hcp Gd (P63/mmc): calculated and measured properties

Bulk modulus. Experiment gives 39 GPa, 37.9 GPa (CRC handbook value), 38.3 GPa and 37.8 GPa (298 K, adiabatic). Calculations give 36.7 GPa with rev-vdW-DF2, 39.6 GPa with PBE0, 34.2 GPa with PBE, 34.2 GPa with PBEsol, Reuss's bound at 300 K, on the crystal relaxed again in that, 38.3 GPa with HSE06, 37.9 GPa with r2SCAN, 36.9 GPa with r2SCAN, Reuss's bound at 300 K, 32.7 GPa with BLYP, 37.7 GPa with PBEsol, 37.2 GPa with vdW-DF3-opt2, 36.9 GPa with optB88-vdW, 31.8 GPa with revPBE, 31.1 GPa with RPBE and 41.4 GPa with LDA.

Lattice constant c. Measurements give 5.783 Å (α, hcp), 5.783 Å (hexagonal) and 5.781 Å (α, hP2, 298 K). Calculations give 5.945 Å with HSE06, 5.723 Å with optB88-vdW, 5.864 Å with r2SCAN+rVV10, 5.852 Å with HSEsol, 5.677 Å with AM05, 5.663 Å with vdW-DF-cx, 5.637 Å with revPBE+D3, 5.517 Å with LDA, 5.96 Å with PBE0, 5.908 Å with r2SCAN, 5.7 Å with PBEsol, 5.828 Å with PBE, 5.666 Å with PBE+D3 and 5.691 Å with vdW-DF3-opt2.

Density. Measurements give 7.9 g/cm³ (hexagonal, single crystal, 298 K). Calculations give 7.71 g/cm³ with r2SCAN, 7.87 g/cm³ with r2SCAN+rVV10, 7.792 g/cm³ with PBE and 8.335 g/cm³ with PBEsol.

Net moment. In the lab it is 7.55 μB (saturation moment per atom, bulk) and 7.56 μB (saturation moment per atom, extrapolated to 0 K). Calculations give 7.823 μB/atom with HSE03, 7.83 μB/atom with HSE06, 7.93 μB/atom with r2SCAN, 7.88 μB/atom with HSE06+D3, 7.97 μB/atom with r2SCANh, 7.385 μB/atom with LDA, 7.93 μB/atom with r2SCAN+rVV10, 7.88 μB/atom with HSEsol, 7.93 μB/atom with r2SCAN+D3, 7.91 μB/atom with PBE0, 7.679 μB/atom with PBE, 7.628 μB/atom with PBEsol, 7.445 μB/atom with PBEsol+SOC and 7.71 μB/atom with revPBE.

Shear modulus. Experiment gives 21.8 GPa (α, hcp, 300 K) and 22.2 GPa (300 K). Calculations give 21.3 GPa with BEEF-vdW, 24.3 GPa with PBE+D3, 24 GPa with PBEsol, 22.5 GPa with optB88-vdW, 24.8 GPa with LDA, 26 GPa with r2SCAN, 22.4 GPa with RPBE, 24.9 GPa with revPBE+D3, 25.8 GPa with r2SCAN+D4, 28 GPa with HSE06, 30 GPa with PBE0, 26 GPa with r2SCAN+rVV10, 20 GPa with vdW-DF2 and 22.4 GPa with PBE.

C12. Measurements give 25 GPa (hcp, single crystal, 298 K). Calculations give 24.2 GPa with HSE06, 20.1 GPa with revPBE, 22.9 GPa with vdW-DF2, 24.3 GPa with revPBE+D3, 26.2 GPa with r2SCAN, 25 GPa with vdW-DF3-opt2, 24.3 GPa with PBE0, 25.2 GPa with PBEsol, 26.1 GPa with HSE06+D3, 28.8 GPa with LDA, 22.3 GPa with BEEF-vdW, 24.7 GPa with B3LYP, 22.1 GPa with PBE and 24.8 GPa with PBE+D3.

Lattice constant a. Measurements give 3.636 Å (hexagonal), 3.62 Å (hcp, 298 K), 3.634 Å (α, hP2, 298 K) and 3.634 Å (hcp, 293 K, X-ray diffraction). Calculations give 3.562 Å with PBEsol, 3.517 Å with revPBE+D3, 3.578 Å with rev-vdW-DF2, 3.676 Å with PBE0, 3.676 Å with BLYP, 3.616 Å with r2SCAN+rVV10, 3.639 Å with r2SCAN, 3.608 Å with r2SCAN+D3, 3.674 Å with HSE06, 3.644 Å with PBE, 3.587 Å with optB88-vdW, 3.55 Å with vdW-DF-cx, 3.478 Å with LDA and 3.671 Å with r2SCAN0.

Young's modulus. In the lab it is 54.8 GPa (α (hcp), 300 K), 56.29 GPa and 56 GPa. Calculations give 62.5 GPa with r2SCAN, 63.3 GPa with r2SCAN+D4, 50.3 GPa with BLYP, 71.9 GPa with PBE0, 62 GPa with LDA, 73.9 GPa with HSE06+D3, 67.6 GPa with HSE06, 64.3 GPa with r2SCAN+D3, 62.6 GPa with B3LYP, 55.1 GPa with PBE, 63.9 GPa with r2SCAN+rVV10, 57.8 GPa with vdW-DF3-opt2, 52.6 GPa with BEEF-vdW and 59.5 GPa with PBEsol.

C44. In the lab it is 20.7 GPa (hcp, single crystal, 298 K), 20.8 GPa (single crystal), 20.75 GPa (295 K, measured values compiled by Hearmon) and 20.77 GPa (single crystal, 300 K). Calculations give 27.1 GPa with PBE0, 19.6 GPa with PBE, 19.6 GPa with optB88-vdW, 21.3 GPa with revPBE+D3, 26.1 GPa with HSE06, 22.8 GPa with r2SCAN, 21.1 GPa with LDA, 18 GPa with vdW-DF2, 23.6 GPa with r2SCAN+D3, 19 GPa with BEEF-vdW, 20.7 GPa with PBEsol, 21.2 GPa with revPBE, 23.4 GPa with r2SCAN+rVV10 and 20.1 GPa with rVV10.

C11. Measurements give 66.67 GPa (hexagonal, single crystal, 298 K). Calculations give 71.7 GPa with rVV10, 67.6 GPa with PBE, 74.3 GPa with PBE+D3, 82.9 GPa with PBE0, 62.4 GPa with vdW-DF2, 65.1 GPa with BEEF-vdW, 86.9 GPa with HSE06+D3, 75.6 GPa with r2SCAN, 62.5 GPa with RPBE, 79.4 GPa with LDA, 78.5 GPa with HSE06, 91.5 GPa with r2SCAN0, 74.3 GPa with PBEsol and 77.8 GPa with r2SCAN+rVV10.